Calculated properties

Compound; Symmetry; Case; Theory; Remark; Result; experiment
ordered AuTe0.5S0.5; Cm; -; r2SCAN+rVV10; -; "50 K vibrational entropy 18.4 J/(mol K); 100 K vibrational entropy 38.2 J/(mol K); 200 K vibrational entropy 66.0 J/(mol K); 298 K vibrational entropy 84.4 J/(mol K); 600 K vibrational entropy 118.2 J/(mol K); 1000 K vibrational entropy 143.6 J/(mol K)"; -
Hf2V3W; R-3m; -; r2SCAN; -; "E above hull 14 meV/atom; cohesive energy 5.82 eV per atom; total density of states (TDOS) at E_F 1.49 per eV per atom; band value of the electronic specific heat coefficient 21.12 mJ/(mol K²); ρ_calc 11.51 g/cm³; DFT+SOC formation energy -0.043 eV per atom"; -
Ti2MnFe; P4/mmm; (110) surface, 4.1 Å film; PBEsol+DMFT; -; γ 50.36 mJ/(mol K²); -
YScO3; R3c; -; PET-OMAD-S (machine-learned potential); -; standard entropy at 298.15 K 94.95 J/(mol K); -
Y2ZnSb; Amm2; -; r2SCAN+rVV10; -; "E above hull 49 meV/atom; cohesive energy 4.15 eV per atom; total density of states (TDOS) at E_F 0.62 per eV per atom; band value of the electronic specific heat coefficient 5.88 mJ/(mol K²); ρ_calc 6.04 g/cm³; DFT+SOC formation energy -0.854 eV per atom"; -
BaSrAlNbO6; F-43m; -; r2SCAN; -; "average linear thermal expansion coefficient at room temperature 8.104 ppm/K; average Grüneisen parameter at room temperature 1.667; heat capacity at constant pressure (300 K) 197.1 J/(mol K); standard entropy at 298.15 K 195.9 J/(mol K)"; -
lanthanum zirconium oxide pyrochlore (La2Zr2O7); -; -; r2SCAN; -; "equilibrium volume at room temperature 14.54 Å³ per atom; density at room temperature 5.94 g/cm³; static bulk modulus 170 GPa; B(0 K) 166 GPa; B(300 K) 163 GPa; C_p(300 K) 228 J/(mol K)"; volume 14.35 Å³/atom (diffraction), density 6.07 g/cm³ (pyrochlore, single crystal, X-ray density, X-ray diffraction), bulk modulus 171 GPa (pyrochlore, 298 K, value for fully dense material, ultrasonic pulse-echo)
Sr3Ca4Bi4; Immm; -; r2SCAN+rVV10; -; "E above hull 102 meV/atom; cohesive energy 3.21 eV per atom; total density of states (TDOS) at E_F 0.33 per eV per atom; band value of the electronic specific heat coefficient 8.6 mJ/(mol K²); ρ_calc 5.34 g/cm³; DFT+SOC formation energy -0.927 eV per atom"; -
LaPt2Al; P63/mmc; -; r2SCAN; -; "E above hull 35 meV/atom; cohesive energy 5.92 eV per atom; total density of states (TDOS) at E_F 0.46 per eV per atom; band value of the electronic specific heat coefficient 4.36 mJ/(mol K²); ρ_calc 11.08 g/cm³; DFT+SOC formation energy -1.165 eV per atom"; -
1T-NbSe2; P-3m1; -; r2SCAN+rVV10; -; "E above hull 47 meV/atom; cohesive energy 5.02 eV per atom; total density of states (TDOS) at E_F 0.60 per eV per atom; band value of the electronic specific heat coefficient 4.23 mJ/(mol K²); ρ_calc 6.30 g/cm³"; NbSe2 (P63/mmc): Sommerfeld coefficient 20.49 mJ/(mol K²), density 6.28 g/cm³
AuZn with Ni substituted for 5 of the 10 Au atoms and Sb for 5 of the 10 Zn atoms; -; -; r2SCAN; it fails the test of stability; "relative formation volume -4.56 %; formation energy relative to the pure elements -0.0927 eV/atom; energy with respect to the most stable combination of other phases 0.1451 eV/atom"; -
Fe3AlC; R-3m; -; r2SCAN; -; "E above hull 114 meV/atom; cohesive energy 5.07 eV per atom; total density of states (TDOS) at E_F 0.64 per eV per atom; band value of the electronic specific heat coefficient 7.55 mJ/(mol K²); ρ_calc 6.18 g/cm³"; -
ScCo2Si2; I4/mmm; -; r2SCAN; -; "E above hull 0.0 meV/atom; cohesive energy 5.28 eV per atom; total density of states (TDOS) at E_F 0.42 per eV per atom; band value of the electronic specific heat coefficient 4.90 mJ/(mol K²); ρ_calc 5.43 g/cm³"; -
ZrCo2P2; P-3m1; +3% axial strain along [11-20] at fixed cross-section; PBEsol+DMFT; -; γ 14.810 mJ/(mol K²); -
HfMn5Al7; Imm2; -; r2SCAN; -; "E above hull 88 meV/atom; cohesive energy 3.94 eV per atom; total density of states (TDOS) at E_F 0.53 per eV per atom; band value of the electronic specific heat coefficient 16.2 mJ/(mol K²); ρ_calc 5.59 g/cm³; DFT+SOC formation energy -0.279 eV per atom"; -
Cs2MnO4; Pnma; -; r2SCAN+U; -; "Cv (T = 50 K) 65.8 J/(mol K); Cv (T = 100 K) 96.6 J/(mol K); Cv (T = 200 K) 124.6 J/(mol K); Cv (T = 298 K) 140.7 J/(mol K); Cv (T = 600 K) 161.7 J/(mol K); Cv (T = 1000 K) 169.4 J/(mol K)"; -